DFT results

SrMnZnAs2 (P3m1, trigonal) by r2SCAN -> largest atomic moment 4.10 μB, magnetisation 0.00 T, lead of parallel spins over the best other order -125 meV per magnetic atom
GaBP2 (R3m, rhombohedral) by PBE+D3(BJ) -> lowest optical phonon at the zone centre (negative if imaginary) 124.3 cm⁻¹
FeOCl (iron(III) oxychloride) (Pmmn, orthorhombic) by r²SCAN+U+rVV10 -> volume 16.4 Å³ per atom [expt.: volume 16.47 Å³/atom (diffraction)]
CsKTa2S6 (P1) by r2SCAN -> net moment 0.00 μB per atom
RbCoO2 (I-42d, tetragonal), transition: Néel by r²SCAN linear response, Monte Carlo -> Néel temperature by linear response 783 K
CaBiOCl3 (Cmmm) by r²SCAN+rVV10 -> net moment 0.00 μB per atom
NaLi3S2 (P4/nmm, tetragonal) by HSE06 -> calculated band gap 4.41 eV
Tl5Pd2F13 (Cmmm, orthorhombic) by r2SCAN -> density 7.89 g/cm³, energy above competing phases 3 meV/atom, cohesive energy 3.34 eV/atom
matlockite (PbClF) (P4/nmm) by PBE0 -> calculated least direct gap 5.28 eV, calculated band gap with spin-orbit coupling 4.89 eV, density 7.01 g/cm³, energy above competing phases -31 meV/atom [expt.: band gap 5.2 eV (single crystal, reflection spectroscopy), density 7.05 g/cm³ (matlockite)]
SrCa3Zn2N4 (Amm2), +1.5% biaxial strain in the (001) plane, other dimensions held by HSE06@PBE -> calculated smallest direct gap 1.826 eV
Ba(NH2)2 (barium diamide) (I41/amd, tetragonal) by r2SCAN -> volume 14.5 Å³ per atom
ordered ReO3-type FeZrF6 by PBE -> largest atomic moment 3.44 μB, magnetisation 0.34 T, lead of parallel spins over the best other order 0.0 meV per magnetic atom